W3Mo3Ru2 [P-4m2] was studied in LDA, where its average DOS within approximately ±0.2 eV of the Fermi level equals 1.026 states/eV per atom.
Within r2SCAN+rVV10, CsSe2SnTl [C2/m] is found to have a Sn-site Vzz of -18.4 ×10²¹ V/m² and an asymmetry parameter η of the Sn EFG tensor of 0.13.
orthorhombic perovskite lanthanum scandate was studied in r2SCAN+D3(BJ)-ATM, where its lowest optical phonon frequency at Γ (imaginary shown as negative) equals 92.55 cm-1, its average ε∞ equals 4.634 and its directionally averaged long-wavelength refractive index equals 2.153. In the lab, LaScO3 (Pnma) shows a refractive index of 2.15 (film, ellipsometry at 400 nm).
Within r2SCAN, B2Fe4MnP [I4/mcm] is found to have an unscreened Drude plasma energy of 3.61 eV, a minimum principal-axis bare plasma energy ħω_p,min of 3.46 eV, a Q_LSP (−ε′/ε″) at 633 nm of 0.03, a fraction of incident sunlight absorbed by an opaque specimen of 43 %, a visible light transmission (VLT) through a 10 nm film of 25 % and a mean ε2 over 800–2500 nm (interband only, no Drude term) of 36.